| compound | symmetry | case | method | remark | result | observed |
|---|---|---|---|---|---|---|
| NbRu5Al4 | P4/mmm | - | DFT (r2SCAN) | - | mass density 8.468 g/cm^3; ⟨dNN⟩ 2.603 Å; lattice parameter a 3.043 Å; unit-cell edge length c 14.96 Å; ⟨dNN⟩ (Al site, 8-fold coordination) 2.613 Å | - |
| LaRhSiO | P4/nmm | - | DFT (r2SCAN) | - | atomic volume 18.1 A^3/atom | - |
| Mn2NbAl | Fm-3m | (100) face, terminated by 2 Mn, with NbAl beneath and, on the other side, NbAl-terminated, with 2 Mn beneath | DFT (r2SCAN) | - | surface energy γ̄ (mean of top and bottom surfaces) 1.96 J m-2; average tensile surface stress (τ11 + τ22)/2 2.7 N/m | - |
| SnSiF6 | C2/c | - | DFT (r2SCAN) | - | nearest-neighbour Si–F distance 1.66 Å; nearest-neighbour Sn–F distance 2.25 Å | - |
| spinel CaY2S4 | - | - | hybrid DFT (HSE06) | - | theoretical minimum direct band gap 3.53 eV | - |
| ZrTi4Rh5 | P4/mmm | - | DFT (r2SCAN) | - | imaginary part of the interband dielectric function at 3 eV 19; imaginary part of the interband dielectric function at 5 eV 13 | - |
| PtGaF6 | P-1 | - | DFT (r2SCAN) | - | Néel temperature TN 2.8 K; TMF 4.6 K; Curie-Weiss temperature θCW -0.94 K; energy span of the magnon dispersion 3.7 meV; maximum magnon velocity v_max 1.2 km s⁻¹; slowest magnon speed 0.29 km s⁻¹ | - |
| A15 Mo3Ga | Pm-3n | (100) surface, ending in half a plane of Mo over Mo2Ga | DFT (r2SCAN) | - | mean in-plane tensile surface stress 2.5 N/m | - |
| LaY2Fe9 | R-3m | - | DFT (r2SCAN) | - | ΔHf 0.08 eV atom⁻¹ | - |
| RbDy2CuSe4 | Cmcm | - | r2SCAN+rVV10 | - | mass-specific isochoric heat capacity at 298 K 0.244 J/(g K) | - |
| AgZn4Ga5 | C2/m | - | DFT (r2SCAN) | - | free-carrier plasma energy without interband screening 7.56 eV; lowest principal unscreened plasma frequency 6.29 eV; first (lowest) plasmon energy 13.04 eV; localised surface plasmon Q factor (−ε1/ε2) for 633 nm light 1.1; solar absorptance αs (opaque) 17 %; luminous transmittance of a 10 nm thick film 11 % | - |
| V(110) on TiO2(101) (rutile structure) | - | - | r2SCAN+rVV10 | - | interfacial separation 1.33 Å | - |
| La7CoBr12 | R-3 | - | r2SCAN+rVV10 | - | nearest-neighbour La–Co distance 2.78 Å; nearest-neighbour La–Br distance 3.03 Å | - |
| BaPt2BiAs | P2_1/m | - | DFT (r2SCAN) | - | free-carrier plasma energy without interband screening 3.46 eV; lowest principal unscreened plasma frequency 2.55 eV; first (lowest) plasmon energy 11.84 eV; localised surface plasmon Q factor (−ε1/ε2) for 633 nm light 0.12; solar absorptance αs (opaque) 47 %; luminous transmittance of a 10 nm thick film 40 % | - |
| melt-quenched amorphous 91Y2O3·9Al2O3 | - | - | DFT (r2SCAN) | a learned potential made the glass | static dielectric constant 16.656 | - |
| C8H6Cd2I4N4 | P2_1/c | - | r2SCAN+rVV10 | - | atomic volume 16.2 A^3/atom | volume 16.58 Å³/atom (223 K, diffraction) |
| Mg2FeH6 | Fm-3m | - | DFT (r2SCAN) | doubtful | reciprocal of the direction-averaged inverse hole effective mass 6.893 m₀ | - |
| Ce4IrBr5 | C2/m | - | r2SCAN+U | - | 4p-projected electron count per Br site in the occupied bands 5.4; centre of gravity of the occupied Br 4p states with respect to the Fermi energy -5.44 eV | - |
| AgCuAl2Te4 | I-4 | tellurium-site nitrogen | hybrid DFT (HSE06) | - | (-/0) charge transition level above the VBM 0.08 eV; (-/0) charge transition level below the CBM 2.04 eV | - |
| LiCu2Si | Fm-3m | - | DFT (r2SCAN) | - | λep⟨(ħω)²⟩ with the r²SCAN functional 194 meV²; ω_log (r2SCAN) 19.4 meV | - |
| CoV3O8 | P1 | - | r2SCAN+U | - | energy above the ground-state hull 78 meV per atom; mass density 2.17 g/cm^3 | - |
| CaTiF6 (calcium hexafluorotitanate) | R-3 | - | DFT (r2SCAN) | - | atomic volume 16.5 A^3/atom | CaTiF6 (R-3m): volume 16.99 Å³/atom (diffraction) |
| Cd4Te3S | Pmm2 | hole carriers | HSE06 + spin-orbit coupling | - | Seebeck coefficient (1e+18 cm⁻³ doping, 900 K) 609 μV K⁻¹; Seebeck coefficient (1e+19 cm⁻³ doping, 900 K) 413 μV K⁻¹; Seebeck coefficient (1e+20 cm⁻³ doping, 900 K) 225 μV K⁻¹; Seebeck coefficient (1e+21 cm⁻³ doping, 900 K) 78 μV K⁻¹ | - |
| KNaPuBr6 | P-31c | - | r2SCAN+U | - | magnetization M 0.44 μB per atom | - |
| Ba8Zn2In3 | P2/m | - | DFT (r2SCAN) | - | mass density 4.86 g/cm^3 | - |
| YSc2Al6 | P6/mmm | - | DFT (r2SCAN) | - | imaginary part of the interband dielectric function at 3 eV 20; imaginary part of the interband dielectric function at 5 eV 7.5 | - |
| ZrPdPt2 | P4/mmm | - | DFT (r2SCAN) | - | DOS at the Fermi level (SOC included) 0.12 per eV per atom | - |
| CoIr4 | I4/m | (312) face | DFT (r2SCAN) | - | work function Φ 4.78 eV | - |
| GeP2Se6 | R3 | - | r2SCAN and r2SCAN+rVV10 | signs depend on the cell's orientation | Pockels tensor component r33 (electronic part) 3.18 pm/V; Pockels tensor component r11 (electronic part) -0.51 pm/V; Pockels tensor component r22 (electronic part) -0.24 pm/V; Pockels tensor component r13 (electronic part) -0.15 pm/V; Pockels tensor component r51 (electronic part) -0.24 pm/V; Pockels tensor component r41 (electronic part) 0.00 pm/V | - |
| Ta3InC | Cmcm | - | DFT (r2SCAN) | - | average interband dielectric loss factor ε″ over the 800–2500 nm band 33 | - |
| CsCl-type cobalt monosilicide | - | at 300 K | DFT (r2SCAN) | These force constants put the top of the spectrum at 397 cm⁻¹, where frozen waves give 421, so the fit is doubtful | frequency at 50% cumulative lattice thermal conductivity 153 cm^-1; frequency at 90% cumulative lattice thermal conductivity 241 cm^-1 | - |
| NaGeSb | P6_3mc | (10-10) face, 7.0 Å film | hybrid DFT (HSE06) | - | surface ionisation energy 3.97 eV | - |